Crystal	Space group	System	Theory	Atomic volume [Å^3/atom]	experiment
MgGaIO6	P42nm	-	r2SCAN+rVV10	10	-
MgLi3	Pm-3m	-	DFT-r2SCAN	20	-
ZrNi2Si2	Fmmm	-	HISS	13	ZrNi2Si2 (I4/mmm): volume = 13.61 Å³/atom (diffraction)
Na3MgCo2O6	C2	-	r2SCAN+U	10	-
LiBiF4	I41/a	-	PBE0	13	volume = 13.25 Å³/atom (diffraction)
TbRu2B2	I4/mmm	-0.5% uniaxial strain along [110]	DFT-PBEsol	14	-
Ta2Rh2Cu2Ni3Pt3	R3m	1 + 1 superlattice	DFT-r2SCAN	14	-
BaAg4Sn	F-43m	-	DFT-r2SCAN	23	-